Calculated properties

Task: estimate the r2SCAN+U result for Sr₃FeMoO₇ (space group I4mm).
Answer: band-gap shift per unit pressure -17.9 meV/GPa, calculated dE_g/d ln V 2.30 eV, calculated aV (lowest direct gap) 2.08 eV, logarithmic derivative of the magnetic moment with respect to volume 0.17 and bulk modulus under hydrostatic loading 128 GPa

Task: estimate the r2SCAN meta-GGA result for K₂LiAlP₂ (space group Ibam).
Answer: band-gap shift per unit pressure 65.1 meV/GPa, calculated dE_g/d ln V -2.02 eV, calculated aV (lowest direct gap) -1.94 eV and bulk modulus under hydrostatic loading 31.0 GPa

Q: What does r2SCAN+rVV10 give for CuC₆O₄N₈H₄ (space group P-1)?
A: The band-gap shift per unit pressure is -37.2 meV/GPa, the calculated dE_g/d ln V is 0.88 eV, the calculated aV (lowest direct gap) is 0.87 eV, the logarithmic derivative of the magnetic moment with respect to volume is 0.08 and the bulk modulus under hydrostatic loading is 23.6 GPa.

Q: What does r2SCAN meta-GGA give for BaSnF₆ (space group Fm-3m)?
A: The band-gap shift per unit pressure is 96.8 meV/GPa, the calculated dE_g/d ln V is -4.19 eV, the calculated aV (lowest direct gap) is -4.19 eV and the bulk modulus under hydrostatic loading is 43.3 GPa.

Q: What does r2SCAN+rVV10 give for Ca(O₂)₂ (space group P2/m)?
A: The band-gap shift per unit pressure is -30.1 meV/GPa, the calculated dE_g/d ln V is 0.80 eV, the calculated aV (lowest direct gap) is 0.28 eV, the logarithmic derivative of the magnetic moment with respect to volume is 0.23 and the bulk modulus under hydrostatic loading is 26.6 GPa.

Q: What does r2SCAN+U give for MgInVO4 (space group P41)?
A: The band-gap shift per unit pressure is -7.4 meV/GPa, the calculated dE_g/d ln V is 1.18 eV, the calculated aV (lowest direct gap) is 1.02 eV, the logarithmic derivative of the magnetic moment with respect to volume is 0.10 and the bulk modulus under hydrostatic loading is 160 GPa.

Task: estimate the r2SCAN+U result for NaCrAs₂O₇ (space group C2).
Answer: band-gap shift per unit pressure 26.4 meV/GPa, calculated dE_g/d ln V -3.06 eV, calculated aV (lowest direct gap) -3.10 eV, logarithmic derivative of the magnetic moment with respect to volume 0.10 and bulk modulus under hydrostatic loading 116 GPa

Task: estimate the r2SCAN+U result for VP₂O₇ (space group Fdd2).
Answer: band-gap shift per unit pressure -74.7 meV/GPa, calculated dE_g/d ln V 3.23 eV, calculated aV (lowest direct gap) 3.20 eV, logarithmic derivative of the magnetic moment with respect to volume 0.10 and bulk modulus under hydrostatic loading 43.2 GPa

Task: estimate the r2SCAN meta-GGA result for Ag₂CuAlO₄ (space group P2/m).
Answer: band-gap shift per unit pressure 0.3 meV/GPa, calculated dE_g/d ln V -0.05 eV, calculated aV (lowest direct gap) -0.25 eV, logarithmic derivative of the magnetic moment with respect to volume 0.17 and bulk modulus under hydrostatic loading 159 GPa

Task: estimate the r2SCAN meta-GGA result for SrB2O4 (space group Pbcn).
Answer: band-gap shift per unit pressure 88.5 meV/GPa, calculated dE_g/d ln V -5.43 eV, calculated aV (lowest direct gap) -5.42 eV and bulk modulus under hydrostatic loading 61.4 GPa

Measurements on K2CuF4 (tetragonal) find a bulk modulus of 37.63 GPa (298 K, adiabatic, Hill average of measured single-crystal constants, Brillouin scattering).
Task: estimate the r2SCAN meta-GGA result for K₂CuF₄ (space group Cmce).
Answer: band-gap shift per unit pressure -86.4 meV/GPa, calculated dE_g/d ln V 3.63 eV, calculated aV (lowest direct gap) 3.70 eV, logarithmic derivative of the magnetic moment with respect to volume 0.10 and bulk modulus under hydrostatic loading 42.0 GPa

Q: What does r2SCAN+rVV10 give for Ba₅Sb₄ (space group Cmce)?
A: The band-gap shift per unit pressure is -48.4 meV/GPa, the calculated dE_g/d ln V is 1.51 eV, the calculated aV (lowest direct gap) is 1.00 eV and the bulk modulus under hydrostatic loading is 31.2 GPa.

Q: What does r2SCAN+U give for elpasolite-type K₂LiFeF₆?
A: The band-gap shift per unit pressure is -12.1 meV/GPa, the calculated dE_g/d ln V is 0.66 eV, the calculated aV (lowest direct gap) is 0.67 eV, the logarithmic derivative of the magnetic moment with respect to volume is 0.00 and the bulk modulus under hydrostatic loading is 54.8 GPa.

In the lab, Gd2Zr2O7 (Fd-3m) shows a bulk modulus of 178 GPa (pyrochlore).
Q: What does r2SCAN meta-GGA give for Gd₂Zr₂O₇ (space group Fd-3m)?
A: The band-gap shift per unit pressure is -12.7 meV/GPa, the calculated dE_g/d ln V is 2.25 eV, the calculated aV (lowest direct gap) is 2.12 eV, the logarithmic derivative of the magnetic moment with respect to volume is 0.03 and the bulk modulus under hydrostatic loading is 177 GPa.

Task: estimate the r2SCAN meta-GGA result for SrZrV₂O₈ (space group C2/m).
Answer: band-gap shift per unit pressure 19.6 meV/GPa, calculated dE_g/d ln V -0.93 eV, calculated aV (lowest direct gap) -1.35 eV and bulk modulus under hydrostatic loading 47.5 GPa

Q: What does r2SCAN meta-GGA give for Ca9Sn3O2 (space group P-3m1)?
A: The band-gap shift per unit pressure is -7.4 meV/GPa, the calculated dE_g/d ln V is 0.36 eV, the calculated aV (lowest direct gap) is 1.51 eV and the bulk modulus under hydrostatic loading is 48.7 GPa.

Task: estimate the r2SCAN meta-GGA result for Ca₃TeO₆ (space group R3).
Answer: band-gap shift per unit pressure 73.1 meV/GPa, calculated dE_g/d ln V -7.88 eV, calculated aV (lowest direct gap) -8.87 eV and bulk modulus under hydrostatic loading 108 GPa

Q: What does r2SCAN+U give for CrTa₂O₅N (space group P1)?
A: The band-gap shift per unit pressure is -3.7 meV/GPa, the calculated dE_g/d ln V is 0.86 eV, the calculated aV (lowest direct gap) is 0.75 eV, the logarithmic derivative of the magnetic moment with respect to volume is 0.25 and the bulk modulus under hydrostatic loading is 232 GPa.

As measured, BiTeI (P3m1) has a bulk modulus of 20.5 GPa (third-order Birch-Murnaghan fit).
Q: What does r2SCAN+rVV10 give for BiTeI (space group P3m1)?
A: The band-gap shift per unit pressure is -68.4 meV/GPa, the calculated dE_g/d ln V is 1.33 eV, the calculated aV (lowest direct gap) is 2.06 eV and the bulk modulus under hydrostatic loading is 19.5 GPa.

Q: What does r2SCAN meta-GGA give for LaAlH₆ (space group R-3m)?
A: The band-gap shift per unit pressure is 29.3 meV/GPa, the calculated dE_g/d ln V is -1.97 eV, the calculated aV (lowest direct gap) is -0.87 eV and the bulk modulus under hydrostatic loading is 67.3 GPa.

Q: What does r2SCAN meta-GGA give for Ba₃Yb₂O₅Te (space group P4/mmm)?
A: The band-gap shift per unit pressure is 64.8 meV/GPa, the calculated dE_g/d ln V is -4.38 eV, the calculated aV (lowest direct gap) is -6.27 eV, the logarithmic derivative of the magnetic moment with respect to volume is -0.09 and the bulk modulus under hydrostatic loading is 67.7 GPa.

Task: estimate the r2SCAN meta-GGA result for MgAlO(AsO4) (space group C2/c).
Answer: band-gap shift per unit pressure 12.3 meV/GPa, calculated dE_g/d ln V -1.72 eV, calculated aV (lowest direct gap) -2.58 eV and bulk modulus under hydrostatic loading 140 GPa

Q: What does r2SCAN meta-GGA give for Ca₈PN₄ (space group F-43m)?
A: The band-gap shift per unit pressure is 20.5 meV/GPa, the calculated dE_g/d ln V is -1.08 eV, the calculated aV (lowest direct gap) is -1.00 eV, the logarithmic derivative of the magnetic moment with respect to volume is 0.06 and the bulk modulus under hydrostatic loading is 52.4 GPa.

Task: estimate the r2SCAN+rVV10 result for ZnSb₄(NH₃)₆S₇ (space group P-1).
Answer: band-gap shift per unit pressure -46.1 meV/GPa, calculated dE_g/d ln V 0.90 eV, calculated aV (lowest direct gap) 1.16 eV and bulk modulus under hydrostatic loading 19.4 GPa

Task: estimate the r2SCAN meta-GGA result for FrAcF₄ (space group P4/mmm).
Answer: band-gap shift per unit pressure 53.8 meV/GPa, calculated dE_g/d ln V -2.70 eV, calculated aV (lowest direct gap) -3.80 eV and bulk modulus under hydrostatic loading 50.1 GPa

Q: What does r2SCAN+rVV10 give for YPS4 (space group P-1)?
A: The band-gap shift per unit pressure is -87.7 meV/GPa, the calculated dE_g/d ln V is 1.71 eV, the calculated aV (lowest direct gap) is 2.20 eV and the bulk modulus under hydrostatic loading is 19.6 GPa.

Task: estimate the r2SCAN meta-GGA result for CuInSb₂S₅ (space group Cmc2₁).
Answer: band-gap shift per unit pressure -21.5 meV/GPa, calculated dE_g/d ln V 0.74 eV, calculated aV (lowest direct gap) 0.74 eV and bulk modulus under hydrostatic loading 34.3 GPa

Q: What does r2SCAN+rVV10 give for MnP₂S₆ (space group R3)?
A: The band-gap shift per unit pressure is 24.1 meV/GPa, the calculated dE_g/d ln V is -0.53 eV, the calculated aV (lowest direct gap) is -0.01 eV, the logarithmic derivative of the magnetic moment with respect to volume is 0.35 and the bulk modulus under hydrostatic loading is 22.0 GPa.

Q: What does r2SCAN meta-GGA give for Na₃AuS₂ (space group R-3c)?
A: The band-gap shift per unit pressure is 78.7 meV/GPa, the calculated dE_g/d ln V is -2.36 eV and the bulk modulus under hydrostatic loading is 30.0 GPa.

Q: What does r2SCAN+rVV10 give for Ag₆TaVSe₈ (space group P-4m2)?
A: The band-gap shift per unit pressure is 26.5 meV/GPa, the calculated dE_g/d ln V is -0.64 eV and the bulk modulus under hydrostatic loading is 24.0 GPa.

Q: What does r2SCAN+U give for BaMoAsO6 (space group P312)?
A: The band-gap shift per unit pressure is 3.6 meV/GPa, the calculated dE_g/d ln V is -0.33 eV, the calculated aV (lowest direct gap) is -0.71 eV, the logarithmic derivative of the magnetic moment with respect to volume is 0.12 and the bulk modulus under hydrostatic loading is 91.3 GPa.

Q: What does r2SCAN meta-GGA give for MgSO₃ (space group R-3)?
A: The band-gap shift per unit pressure is -31.2 meV/GPa, the calculated dE_g/d ln V is 2.46 eV, the calculated aV (lowest direct gap) is 2.11 eV and the bulk modulus under hydrostatic loading is 78.7 GPa.